Calculated properties

At the rVV10 level, GeSSe (Pmn21) shows a lowest ω<sub>opt</sub>(Γ) (< 0 if imaginary) of 25.65 cm^-1.

According to r2SCAN+rVV10, SnSe monolayer on a HfN (100) electrode (remark: the sheet didn't stay whole) has an unrelaxed W<sub>sep</sub> of 1.62 J m-2, a sheet-to-surface distance of 2.81 Å, a WF of the contact of 2.28 eV and a vacuum level with the sheet relative to that without it of 1.08 eV.

At the hybrid DFT (HSE06) level, HfNi<sub>2</sub>Ru<sub>4</sub>Zn (Amm2, #38) (-2.25% biaxial strain in the (001) plane) shows a mean density of states in a window of roughly ±0.2 eV centred on E<sub>F</sub> of 0.630 states/eV per atom, a strain-induced change in total energy of 14.22 meV per atom and a mean in-plane stress σ<sub>∥</sub> (positive = tensile) of -7.735 GPa.

At the optB88-vdW level, MgZr2Rh (P4mm) (+1.5% uniaxial strain along [110]) shows a mean density of states in a window of roughly ±0.2 eV centred on E<sub>F</sub> of 0.514 states/eV per atom, a mean Fermi velocity ⟨v<sub>F</sub>⟩ of 3.964 10⁵ m/s, a strain-induced change in total energy of 1.520 meV per atom and a uniaxial normal stress (compression negative) of 1.786 GPa.

According to r2SCAN+rVV10, ZnGa<sub>2</sub>GeN<sub>4</sub> (I-42m, #121) has a computed VBM–CBM gap of 2.1 eV. Measurements on ZnGa2GeN4 (alloy, P63mc) find a band gap of 3.02 eV.

At the r2SCAN+rVV10 level, La<sub>3</sub>Sb<sub>2</sub>Se (Immm, #71) shows an electronic density of states at the Fermi level N(E<sub>F</sub>) of 0.34 per eV per atom.

At the PET-MAD-S 1.6 (machine-learned potential) level, Zn<sub>2</sub>BN<sub>2</sub>Cl (C2/c, #15) (remark: without LO-TO splitting) shows a highest Γ-point phonon frequency of 1713 cm^-1.

At the DFT (LDA) level, 3R-MoSe<sub>2</sub> shows a cell volume per atom of 19 A^3/atom.

At the r2SCAN+SOC level, Sc<sub>2</sub>FeAu (P4/mmm, #123) shows an orbital contribution to the Au magnetic moment with spins oriented along the c axis of 0.008 μB and an Au orbital moment for magnetization along the a axis of 0.016 μB.

At the hybrid DFT (HSE06) level, Ca<sub>2</sub>VO<sub>4</sub> (I-42d, #122) shows a magnitude of the largest V magnetic moment within atomic spheres of 0.71 μB.

According to r2SCAN+rVV10, SmDyNBrCl2 (C2/m) has a CBM effective mass of 1.70 m_0.

According to hybrid DFT (HSE06), Li<sub>2</sub>MgGa (Fm-3m, #225) has a lowest ω<sub>opt</sub>(Γ) (< 0 if imaginary) of 150.5 cm^-1.

At the DFT (r2SCAN) level, Zn2SiSe4 (I-42m) shows a shear modulus μ of 24.8 GPa, a Young modulus of 62.5 GPa, a Poisson's ratio (μ) of 0.26, a density ρ of 4.69 g cm⁻³, a bulk modulus under hydrostatic loading of 42.8 GPa and an elastic anisotropy (universal index) of 1.2.

At the r2SCAN+rVV10 level, SnOF2 (Pca21) shows an electron affinity (EA) of a single layer of 7.40 eV, a layer thickness z<sub>max</sub> − z<sub>min</sub> from atomic coordinates of 5.79 Å, a lattice strain on going from bulk to free-standing monolayer of 0.0 %, an interlayer spacing in the crystal of 7.51 Å and a closest interlayer contact distance of 2.70 Å.

According to HSE06+SOC, holes in the valence band of Mg<sub>6</sub>Ge<sub>2</sub>Si (Immm, #71) has a maximum PF/τ at room temperature of 16 ×10¹⁰ W/(m K² s), a maximum PF/τ at 600 K of 47 ×10¹⁰ W/(m K² s) and a maximum PF/τ at 900 K of 85 ×10¹⁰ W/(m K² s).

According to DFT (r2SCAN), Na<sub>4</sub>Er<sub>3</sub>InO<sub>8</sub> (R-3m, #166) has a formation energy of -2.8 eV atom⁻¹.